Computed values

r2SCAN+rVV10 gives a neutral Sb vacancy in Sb (Im-3m) (Sb-rich) a formation enthalpy of -0.7 eV. As measured, Sb (rhombohedral, R-3m) has a vacancy formation energy of 1.4 eV.
DD-RSH-CAM gives In at the Mg position in rock-salt magnesium oxide (remark: further charges may be stable) an E(+1/-1) - E_VBM of 7.38 eV and an E_CBM - E(+1/-1) of 1.18 eV.
an optimally tuned hybrid with spin-orbit coupling gives orthorhombic TlHgCl₃ (Pnma) (using the r2SCAN-rVV10 relaxed structure) a computed minimum direct band gap of 4.38 eV. Experiment gives it a band gap of 2.74 eV (single crystal, 292 K, optical absorption edge).
r2SCAN+rVV10 predicts that monoclinic Ba₂PdSb₂ (C2/m) has a reflectance at 450 nm of 36 %, a reflectance at 550 nm of 38 %, a reflectance at 633 nm of 37 % and a reflectance at 650 nm of 37 %.
r2SCAN+rVV10 gives triclinic C₂₀H₁₆Cl₂O₄ (P-1) an average Bader volume per C atom of 9.8 Å³, an average Bader volume per H atom of 6.0 Å³, an average Bader volume per O atom of 15.0 Å³ and an average Bader volume per Cl atom of 29.5 Å³.
r2SCAN+rVV10 gives cubic ordered Hf₀.₅Zr₀.₅Zn₂ (F-43m) an electronic density of states near the Fermi level (within about 0.4 eV) of 0.915 states/eV per atom.
r2SCAN gives TiSi₂ deposited on Ga₂AsSb(001) an interfacial energy of 1.22 J m⁻².
r2SCAN+rVV10 with HSE06 band edges gives Sn at the Sb position in monoclinic antimony selenide (Sb₂Se₃) (C2/m) (Wyckoff 4i, x = 0.11, y = 0, z = 0.45, growth conditions giving the defect its lowest formation energy) a formation energy with the Fermi level at midgap of 0.13 eV.
r2SCAN gives hexagonal La₃Rh₂IrSn₃ (P-62m) (remark: metallic, and in good metals electrons carry most of the heat) a B/G ratio of 3.11, a vl of 3.97 km s⁻¹, a shear sound velocity of 1.88 km s⁻¹, a Debye velocity of 2.12 km s⁻¹, a Debye characteristic temperature of 222 K and a minimum lattice thermal conductivity of 0.53 W m⁻¹ K⁻¹.
r2SCAN+SOC predicts that conduction-band electrons in monoclinic CaGe(PO₄)₂ (C2/c) has a Seebeck coefficient at 300 K and a carrier concentration of 1e+18 cm⁻³ of -451 uV/K, a Seebeck coefficient at 300 K and a carrier concentration of 1e+19 cm⁻³ of -257 uV/K, a Seebeck coefficient at 300 K and a carrier concentration of 1e+20 cm⁻³ of -98 uV/K and a Seebeck coefficient at 300 K and a carrier concentration of 1e+21 cm⁻³ of -55 uV/K.
HSE06 gives monoclinic FrNp₂O₇ (P2/m) a computed minimum direct band gap of 0.49 eV.
r2SCAN predicts that trigonal Sc₃As₂P (P-3m1) has an interband part of Im ε(ω) at a photon energy of 3 eV of 12 and an interband part of Im ε(ω) at a photon energy of 5 eV of 8.8.
r2SCAN+U gives orthorhombic SrV₂O₄ (C222₁) a formation enthalpy of -2.7 eV/atom.
r2SCAN predicts that orthorhombic Au₅Bi (Cmmm) has a computed SOC-corrected band gap of 0.00 eV.
HSE06+SOC predicts that conduction-band electrons in tetragonal CuHg₂AlS₄ (I-4) has a Seebeck coefficient at 900 K and a carrier concentration of 1e+18 cm⁻³ of -413 uV/K, a Seebeck coefficient at 900 K and a carrier concentration of 1e+19 cm⁻³ of -224 uV/K and a Seebeck coefficient at 900 K and a carrier concentration of 1e+20 cm⁻³ of -83 uV/K.
r2SCAN with HSE06 band edges predicts that Zn vacancy in Zn3TeS2 (Cc) (site 4a at 0.04 0.24 0.5) has a no-phonon line energy for electron trapping by the defect in charge state -1 of 1.52 eV, a Franck–Condon relaxation energy on electron trapping by the -1 charge state of 0.44 eV, a mean phonon energy Eph for capture of an electron by the -1 charge state of 18 meV, a lower-bound Huang-Rhys factor for capture of an electron by the defect with charge -1 of 24.4, a classical CC-diagram barrier to nonradiative electron trapping by a defect of charge -1 of 0.67 eV and a free-to-bound emission peak (radiative electron capture, initial q = -1) of 1.08 eV.
r2SCAN gives orthorhombic SrCa₂Zn (Cmcm) a ρ × λ (worst axis) of 30.1 ×10⁻¹⁶ Ω m² and a transport spin polarisation of -19 %.
r2SCAN+rVV10 gives P-62m Pd2Si(0001) on P63mc ZnO(0001)B, fit 2 a shortest nearest-neighbor distance across the interface of 1.75 angstrom and an interface dipole of -0.701 eV.
r2SCAN predicts that rhombohedral HfNb₂C₂ (R-3m) has a density of 9.58 g cm⁻³, a ΔE vs. competing phases of 6 meV atom⁻¹, a cohesive energy per atom of 7.68 eV/atom and a N(EF) of 0.22 per eV per atom.
HSE06 gives xenotime-type lutetium arsenate a computed band-gap energy of 5.9 eV.
HSE06 predicts that monoclinic YAl₃N₄ (Cm) has a computed minimum direct band gap of 4.28 eV and a computed SOC-corrected band gap of 3.70 eV.
LAK predicts that Fr2MoOI5 (I4mm) (remark: not the ground state) has a largest atomic spin magnetic moment of 0.903 μ_B.
r2SCAN gives Mg2Rh5SnSi2 (P4/mbm) a bandwidth of hyperbolic dispersion of 0.00 eV and a mean imaginary part of the interband dielectric function from 800 to 2500 nm of 34.
r2SCAN predicts that orthorhombic VMoRhPt (Pmmm) has a g(EF) of 0.52 per eV per atom.